PBEsol+DMFT gives monoclinic La₂NiIr (space group Cm) a linear specific heat coefficient γ of 10.156 mJ/(mol K²).
PBEsol+DMFT predicts that NiNa2CuO4 (space group P2/m) has a linear specific heat coefficient γ of 27.032 mJ/(mol K²).
PBEsol+DMFT predicts that orthorhombic Zr₂TiCu₂In₃ (space group Amm2) has a linear specific heat coefficient γ of 21.416 mJ/(mol K²).
PBEsol+DMFT gives tetragonal Hf₂NbAl (space group P4/mmm) (at the lattice parameters of Hf₂ZrAl) a linear specific heat coefficient γ of 10.684 mJ/(mol K²).
PBEsol+DMFT gives cubic Ni₃In (space group Pm3̄m) (uniaxially strained by +1.2% along [001]) a linear specific heat coefficient γ of 26.544 mJ/(mol K²). In experiments on Ni3In (P63/mmc), the Sommerfeld coefficient is 51.6 mJ/(mol K²) (with the phonons' share taken from Ni₃Sn, at a low temperature, from the heat capacity, on a sintered polycrystal).
PBEsol+DMFT predicts that Ti6SnPb (space group Pm-3) (1 + 1 superlattice) has a linear specific heat coefficient γ of 43.768 mJ/(mol K²).
PBEsol+DMFT gives the rhombohedral Ni₂Se₃ (0001) surface (space group R3̄c) (5.2 Å thick film) a linear specific heat coefficient γ of 22.500 mJ/(mol K²).
PBEsol+DMFT gives Pt4Ni2Pd3 (space group Immm) a linear specific heat coefficient γ of 71.919 mJ/(mol K²).
PBEsol+DMFT gives Y4Ni2AlGa (space group P4/mmm) a linear specific heat coefficient γ of 16.160 mJ/(mol K²).
PBEsol+DMFT gives cubic YReNi₄ (space group F4̄3m) (at the lattice parameters of YMnNi₄) a linear specific heat coefficient γ of 44.796 mJ/(mol K²).
PBEsol+DMFT gives monoclinic CoPt₂Ni₈ (space group C2/m) ((010) in-plane biaxial strain of -1%) a linear specific heat coefficient γ of 204.4 mJ/(mol K²).
PBEsol+DMFT gives tetragonal W₂IrRh (space group P4/mmm) a linear specific heat coefficient γ of 4.176 mJ/(mol K²).
PBEsol+DMFT gives cubic MnAl (space group Pm3̄m) (uniaxially strained by -0.75% along [111]) a linear specific heat coefficient γ of 42.78 mJ/(mol K²).
PBEsol+DMFT gives cubic V₆AlSn (space group Pm3̄) a linear specific heat coefficient γ of 58.784 mJ/(mol K²).
PBEsol+DMFT gives Ni3Ga (space group Pm-3m) a linear specific heat coefficient γ of 23.492 mJ/(mol K²). In the lab, Ni3Ga (Pm-3m) shows a Sommerfeld coefficient of 24 mJ/(mol K²) (Cu3Au type).
PBEsol+DMFT predicts that tetragonal CaFeAgSi₂ (space group I4̄m2) (remark: not the ground state) has a linear specific heat coefficient γ of 25.080 mJ/(mol K²).
PBEsol+DMFT gives TaRhCoZn (space group F-43m) a linear specific heat coefficient γ of 12.972 mJ/(mol K²).
PBEsol+DMFT predicts that TaCo2Al (space group Fm-3m) has a linear specific heat coefficient γ of 19.916 mJ/(mol K²).
PBEsol+DMFT predicts that orthorhombic VRuPtAu (space group Pmmm) has a linear specific heat coefficient γ of 20.540 mJ/(mol K²).
PBEsol+DMFT gives Ni8CuRhAl10 (space group I4/mmm) (+1.5% biaxial strain in the (001) plane) a linear specific heat coefficient γ of 21.42 mJ/(mol K²).
PBEsol+DMFT gives La2Co2GeSi (space group P4mm) a linear specific heat coefficient γ of 30.084 mJ/(mol K²).
PBEsol+DMFT predicts that tetragonal Fe₄Al₃ (space group I4/mmm) has a linear specific heat coefficient γ of 188.23 mJ/(mol K²).
PBEsol+DMFT gives monoclinic MnCrB₈ (space group P2/m) a linear specific heat coefficient γ of 13.10 mJ/(mol K²).
PBEsol+DMFT predicts that NbO (space group I-4m2) has a linear specific heat coefficient γ of 3.866 mJ/(mol K²). Measurements on NbO (ordered defect NaCl, Pm-3m) find a Sommerfeld coefficient of 2.48 mJ/(mol K²).